Simulation summary

[MS-B86bl] NiPtAu8 [P4/m]: volume = 16.2 Å³/atom
[DFT-LDA] beta-indium(II) selenide, uniaxial [0001] strain of +1% (remark: without LO-TO splitting): highest zone-center phonon = 236 cm-1 [measured: unstrained InSe (P63/mmc): highest zone-centre phonon 227 cm⁻¹ (micro-Raman at room temperature)]
[DFT (r2SCAN)] rock-salt YS [Fm-3m]: resistivity at 300 K of a square wire 8 nm wide in r2SCAN = 32.9 μΩ cm
[DFT (r2SCAN)] HfTaZrSi6 [P2], at the lattice parameters of HfTaVSi6: resistivity at 300 K = 11.2 μΩ cm
[DFT (r2SCAN)] Y2C [P63/mmc]: reflectance (450 nm) = 37 %, reflectance (550 nm) = 36 %, reflectance (633 nm) = 36 %, reflectance (650 nm) = 36 %
[DFT (r2SCAN)] K11Zr26N39 [P-1]: bulk modulus = 123 GPa
[hybrid DFT (HSE06)] ReWCr10 [P-1]: density of states within about 0.4 eV of the Fermi level = 0.491 states/eV per atom
[anisotropic Eliashberg theory in r2SCAN] AlB2-type ScB2 [P6/mmm], spin-orbit: if heavy: superconducting temperature by anisotropic Eliashberg theory in r2SCAN, with any correction for spin-orbit coupling = 0.2 K
[HSE06 + SOC] Y3TaO7 [Cmcm], p-type conduction: Seebeck coefficient at 900 K (doping 1e+18 per cm³) = 738 μV/K, Seebeck coefficient at 900 K (doping 1e+19 per cm³) = 539 μV/K, Seebeck coefficient at 900 K (doping 1e+20 per cm³) = 343 μV/K, Seebeck coefficient at 900 K (doping 1e+21 per cm³) = 164 μV/K
[DFT (r2SCAN)] Sr3AgAl3Ge2 [P-62m]: calculated band gap = 0.00 eV
[hybrid DFT (HSE06)] BaMn(PO4)2 [P-3]: sizes of the largest moments within atomic spheres (Mn) = 2.61 μB
[DFT (r2SCAN)] Sr3MgIn [Cmcm]: volume = 38.8 Å³/atom
[hybrid DFT (HSE06)] Ba6RhPd2Au [R3]: density of states within about 0.4 eV of the Fermi level = 0.521 states/eV per atom
[DFT (r2SCAN)] LaRhPtIn [P-3m1]: unscreened plasma energy of free electrons = 3.95 eV, least unscreened plasma energy over polarisations = 3.16 eV, lowest plasmon = 11.34 eV, plasmonic quality −ε1/ε2 at 633 nm = 0.09, sunlight absorbed by an opaque piece = 40 %, daylight through a 10 nm film = 28 %
[DFT (r2SCAN)] TiPS [Immm]: nearest neighbours (P–P) = 2.23 Å, nearest neighbours (Ti–S) = 2.47 Å
[r2SCAN with HSE06 band edges] ZrOS [P213], interstitial Zr, in the growth that favours it most: formation energy with Fermi level at valence band top (charge +4) = -1.30 eV, formation energy with Fermi level at valence band top (charge +3) = -0.44 eV, formation energy with Fermi level at valence band top (charge +2) = 1.30 eV, formation energy with Fermi level at valence band top (charge +1) = 3.86 eV, formation energy with Fermi level at valence band top (charge 0) = 6.75 eV, formation energy with Fermi level at valence band top (charge -1) = 10.88 eV
[HISS] Co2Al2Ge [P-3m1]: elastic constant C33 = 333.9 GPa, elastic constant C44 = 114.8 GPa, Poisson's ratio (Hill average) = 0.250, longitudinal speed of sound in a polycrystal = 7.194 km/s, transverse speed of sound in a polycrystal = 4.152 km/s, elastic Debye temperature = 586.9 K
[HSE06 + SOC] YScN2 [R-3m], n-type carriers: Seebeck coefficient at 300 K (doping 1e+18 per cm³) = -447 μV/K, Seebeck coefficient at 300 K (doping 1e+19 per cm³) = -254 μV/K, Seebeck coefficient at 300 K (doping 1e+20 per cm³) = -92 μV/K, Seebeck coefficient at 300 K (doping 1e+21 per cm³) = -23 μV/K
[hybrid DFT (HSE06)] CaMnIn4S8 [R3m]: electronic permittivity = 6.03, refractive index = 2.46, birefringence = 0.049, reflectance below the gap = 0.177, electronic polarisability = 49.4 Å³ per formula unit
[DFT (r2SCAN)] CaY5Ru4 [P4/mmm]: width of hyperbolic range = 0.00 eV, mean interband ε2 from 800 to 2500 nm = 27
[DFT (r2SCAN)] BaCuScSe3 [Cmcm]: electron Frohlich coupling = 1.50, electron polaron binding = 40 meV, electron polaron mass = 0.93 m_e, hole Frohlich coupling = 1.35, hole polaron binding = 36 meV, hole polaron mass = 0.68 m_e
[DFT (r2SCAN)] AgZn(SO4)2 [C2/m]: energy above hull = 7 meV/atom, cohesive energy = 4.03 eV/atom, density = 4.13 g/cm³
[r2SCAN+SOC] CuIrS2 [R-3m], (11-20) surface, 14.3 Å film: surface ionization energy = 5.29 eV
[DFT (r2SCAN)] Mg4Ni3In8 [P-4m2]: plasma frequency = 5.81 eV, rms Fermi velocity = 7.61 ×10⁵ m/s, resistivity times mean free path = 12.4 ×10⁻¹⁶ Ω m², lowest plasma frequency = 4.84 eV, highest plasma frequency = 6.23 eV, resistivity times mean free path along best axis = 11.0 ×10⁻¹⁶ Ω m²